Simulation summary

compound, symmetry, case, theory, remark, result, experimental value
monoclinic Bi2 Li1 Na1 Te4, #10, -, HSE06, -, calculated minimum direct band gap 1.748 eV, -
tetragonal Be1 Cd3 S4, #121, keeping the BeCd3Se4 lattice, HSE06, -, calculated minimum direct band gap 2.278 eV, -
Pb4Sn2Se5Te, P3m1, +3.6% shear strain between [1-100] and [11-20], HISS, -, calculated minimum direct band gap 0.417 eV, -
Pb5S2Se3, I4/mmm, -, evGW0@r2SCAN, -, calculated minimum direct band gap 0.702 eV, -
monoclinic Be2 F5 K1, #5, -1% [001] uniaxial strain, mTASK, -, calculated minimum direct band gap 12.73 eV, -
orthorhombic Ge1 O8 Sn3, #71, (001) in-plane biaxial strain of -0.8%, r²SCAN, -, calculated minimum direct band gap 1.898 eV, -
ScIn3C3, P63/mmc, -, HSE06, -, calculated minimum direct band gap 1.113 eV, -
tetragonal Be1 Mn1 Te2, #122, -, LDA, -, calculated minimum direct band gap 1.183 eV, -
AlSiCN, P3m1, -, DD-PBE0, -, calculated minimum direct band gap 5.515 eV, -
C18H10Cl2O2S2, P-1, at 2 GPa, evGW0@PBEsol, -, calculated minimum direct band gap 2.801 eV, "C18H10Cl2O2S2 (P-1) at ambient pressure: optical gap = 2.08 eV (295 K, optical spectroscopy)"
monoclinic C8H18N2O4, #12, -, HSE06+D3(BJ), -, calculated minimum direct band gap 6.898 eV, -
trigonal Ag2 Fr1 Rb1 Te2, #164, +3.38% shear deformation between [11-20] and [1-100], PBEsol, -, calculated minimum direct band gap 0.285 eV, -
MoS2, P-6m2, -, HSE06+D3(BJ), -, calculated minimum direct band gap 2.184 eV; median of the energy distribution of optical transitions 4.735 eV, -
NaGaAs, C2/m, -, MS0, -, calculated minimum direct band gap 0.570 eV, -
orthorhombic As5 B6 N1, #25, keeping the B6NP5 lattice, HSE06, -, calculated minimum direct band gap 0.890 eV, -
rhombohedral Ba1 Sr1 Te2, #160, -, HSE06, -, calculated minimum direct band gap 2.966 eV, -
rhombohedral Ba1 O3 Zr1, #167, "(10-10) slab, 6.8 Å slab", r2SCAN+D3(BJ), -, calculated minimum direct band gap 4.499 eV, "bulk Ba1 O3 Zr1 (cubic perovskite, Pm-3m): smallest direct gap = 4.86 eV (UV-visible transmittance)"
trigonal Ga5 In3 S3 Se5, #156, -, r2SCAN+D4, -, calculated minimum direct band gap 1.250 eV, -
MgTlSbCl6, P312, -, HSE06, -, calculated minimum direct band gap 4.022 eV, -
tetragonal Ag1 B2 Li1 O4, #82, -, DD-r2SCANH, -, calculated minimum direct band gap 6.856 eV, -
Rb2CaCl2I2, I4/mmm, "+2% biaxial strain in the (001) plane, other dimensions held", TASK, -, calculated minimum direct band gap 6.101 eV, -
monoclinic Br6 Hf1 K2, #12, keeping the Tl2HfBr6 lattice, HSE06, -, calculated minimum direct band gap 4.425 eV, -
orthorhombic O4 Si3, #55, -, HSE06, doubtful, calculated minimum direct band gap 0.217 eV, -
rhombohedral Ir1 Na1 Se2, #166, -, DD-r2SCANH, -, calculated minimum direct band gap 1.669 eV, -